NbAs [I4$_{1}$md, tetragonal] | MS2 | calculated band gap: 0.0 eV [experimental value: band gap = 0 eV (metallic, no gap)]
CaMg$_{4}$GeAs$_{2}$ [P$\bar{3}$m1, trigonal] | HSE06 hybrid DFT | calculated band gap: 1.1 eV
Sr$_{2}$Lu$_{6}$O$_{11}$ [C2/m, monoclinic] | HSE06 hybrid DFT | calculated minimum direct energy gap: 4.86 eV
Ta$_{2}$Pb$_{15}$S$_{3}$ [P$\bar{6}$m2, hexagonal] | r2SCAN+rVV10 | formation energy from the elements: -0.3 eV/atom
NaBa$_{2}$Au$_{3}$ [P$\bar{3}$m1, trigonal] | r2SCAN meta-GGA | hyperbolic bandwidth: 0.00 eV | chroma in the L*a*b* color space: 22 | perceptual lightness L*: 48 | red–green coordinate a*: 13 | b* value: -18 | lowest principal plasma energy: 3.52 eV
CoCl$_{2}$ [P4$_{2}$/nmc, tetragonal] | r2SCAN meta-GGA | calculated band gap: 1.9 eV [experimental value: CoCl2 (R-3m): optical gap = 3.35 eV (single crystal, charge-transfer absorption edge)]
NaNO$_{2}$ [Imm2, orthorhombic], biaxial ε$_{∥}$ = -1%, (010) plane | DFT (PBEsol) | lowest optical phonon frequency at Γ (imaginary shown as negative): 131.0 1/cm
MnNiGeSb [P3m1, trigonal] | r2SCAN+rVV10 | maximum local magnetic moment: 3.71 Bohr magnetons | J$_{s}$: 0.00 T | magnitude of the spin polarization at the Fermi level: 0.0 % | ferromagnetic stabilization energy relative to the lowest competing magnetic order: -52 meV per magnetic atom